Calculated properties

| Formula | Symmetry | Method | Result | experiment |
|---|---|---|---|---|
| C12H14O2 | P-1 | r²SCAN+rVV10 shifted to the HSE06 gap | long-wavelength limit of the optical refractive index n_∞ 1.68; high-frequency dielectric constant 2.81; optical constant n at 589 nm 1.70; long-wavelength refractive-index anisotropy 0.146; Δn(589 nm) 0.161; Abbe number (ν_d) 51 | - |
| HgZrI2 | R3m, rhombohedral | r²SCAN+rVV10 shifted to the HSE06 gap | long-wavelength limit of the optical refractive index n_∞ 3.08; high-frequency dielectric constant 9.47; optical constant n at 589 nm 3.49; long-wavelength refractive-index anisotropy 0.625; Δn(589 nm) 1.385; absorption threshold for vertical transitions at α = 1 μm⁻¹ 1.65 eV | - |
| Tl4Y3BiS8 | R-3m, rhombohedral | r²SCAN shifted to the HSE06 gap with spin–orbit coupling | long-wavelength limit of the optical refractive index n_∞ 2.89; high-frequency dielectric constant 8.36; optical constant n at 589 nm 3.36; long-wavelength refractive-index anisotropy 0.088; Δn(589 nm) 0.152; absorption threshold for vertical transitions at α = 1 μm⁻¹ 1.65 eV | - |
| Rb2CuMnS4 | Fddd | r²SCAN+rVV10 shifted to the HSE06 gap | long-wavelength limit of the optical refractive index n_∞ 2.89; high-frequency dielectric constant 8.37; optical constant n at 589 nm 2.21; long-wavelength refractive-index anisotropy 0.844; Δn(589 nm) 0.386; absorption threshold for vertical transitions at α = 1 μm⁻¹ 0.83 eV | - |
| KBe2(BO3)F2 | R32 | r²SCAN shifted to the HSE06 gap | long-wavelength limit of the optical refractive index n_∞ 1.46; high-frequency dielectric constant 2.13; optical constant n at 589 nm 1.47; long-wavelength refractive-index anisotropy 0.045; Δn(589 nm) 0.046; Abbe number (ν_d) 100 | refractive index 1.41 (at 400 nm, along c), size of the birefringence 0.088 (at 400 nm, optically negative) |
| Li2CoSiO4 (lithium cobalt silicate) | Pmn21, orthorhombic | r²SCAN+U shifted to the HSE06 gap | long-wavelength limit of the optical refractive index n_∞ 1.68; high-frequency dielectric constant 2.83; optical constant n at 589 nm 1.70; long-wavelength refractive-index anisotropy 0.023; Δn(589 nm) 0.026; Abbe number (ν_d) 52 | - |
| Fr2Pb2Ge2O7 | P-3m1 | r²SCAN shifted to the HSE06 gap | long-wavelength limit of the optical refractive index n_∞ 1.88; high-frequency dielectric constant 3.55; optical constant n at 589 nm 1.93; long-wavelength refractive-index anisotropy 0.039; Δn(589 nm) 0.049; Abbe number (ν_d) 25 | - |
| C12H12Br2Cl2CuN2 | P-1, triclinic | r²SCAN+rVV10 shifted to the HSE06 gap | long-wavelength limit of the optical refractive index n_∞ 1.82; high-frequency dielectric constant 3.30; optical constant n at 589 nm 1.87; long-wavelength refractive-index anisotropy 0.186; Δn(589 nm) 0.178; Abbe number (ν_d) 20 | - |
| NaHgCl3 (sodium trichloromercurate) | Pnma, orthorhombic | r²SCAN+rVV10 shifted to the HSE06 gap | long-wavelength limit of the optical refractive index n_∞ 1.80; high-frequency dielectric constant 3.25; optical constant n at 589 nm 1.84; long-wavelength refractive-index anisotropy 0.159; Δn(589 nm) 0.175; Abbe number (ν_d) 27 | - |
| KNaRhF6 | P312, trigonal | r²SCAN shifted to the HSE06 gap | long-wavelength limit of the optical refractive index n_∞ 1.51; high-frequency dielectric constant 2.27; optical constant n at 589 nm 1.54; long-wavelength refractive-index anisotropy 0.024; Δn(589 nm) 0.041; absorption threshold for vertical transitions at α = 1 μm⁻¹ 2.44 eV | - |
| K2AgMgBr5 | Cmc21 | r²SCAN+rVV10 shifted to the HSE06 gap | long-wavelength limit of the optical refractive index n_∞ 1.80; high-frequency dielectric constant 3.22; optical constant n at 589 nm 1.83; long-wavelength refractive-index anisotropy 0.016; Δn(589 nm) 0.019; Abbe number (ν_d) 32 | - |
| BaIn2P2 | P2/m, monoclinic | r²SCAN+rVV10 shifted to the HSE06 gap | long-wavelength limit of the optical refractive index n_∞ 3.24; high-frequency dielectric constant 10.5; optical constant n at 589 nm 3.97; long-wavelength refractive-index anisotropy 0.113; Δn(589 nm) 0.254; absorption threshold for vertical transitions at α = 1 μm⁻¹ 1.59 eV | - |